[r2SCAN+U] YCrO4 (space group I41/a): V/N = 11.7 Å³/atom [observed: YCrO4 (I41/amd): volume 13.17 Å³/atom (diffraction)]
[PBEsol] zinc-blende AlAs (space group F-43m): V/N = 22.9 Å³/atom [observed: volume 22.67 Å³/atom (diffraction)]
[PBEsol] InLiRb2Cl6 (space group R-3m): V/N = 26.1 Å³/atom
[r²SCAN] Ti5Rh9 (space group P-1): V/N = 14.4 Å³/atom
[HSE06] Cs2ZrO3 (space group Cmcm): V/N = 21.9 Å³/atom
[vdW-DF-C09] β′-AgMg: V/N = 17.8 Å³/atom [observed: volume 16.85 Å³/atom (diffraction)]
[LDA] Sn2GeSi2 (space group R3m), -2% biaxial strain parallel to (0001): V/N = 24.3 Å³/atom
[PET-OMAD-S (machine-learned potential)] SnCuAg2 (space group Pmm2): V/N = 16.8 Å³/atom
[PET-OMAD-S (machine-learned potential)] ε-titanium hydride: V/N = 7.0 Å³/atom [observed: volume 7.25 Å³/atom (diffraction)]
[PET-OMAD-S (machine-learned potential)] fluorite-type platinum dialuminide (space group Fm-3m), +4.5% biaxial strain parallel to (110): V/N = 17.4 Å³/atom [observed: unstrained PtAl2 (Fm-3m): volume 17.20 Å³/atom (diffraction)]
[PET-OMat-S (machine-learned potential)] WC-type molybdenum monocarbide: V/N = 10.4 Å³/atom
[RPBE] Cd5Mg (space group P-62m) (remark: doubtful: it relaxed to a cell whose proportions differ from the given one's by over 8%): V/N = 22.3 Å³/atom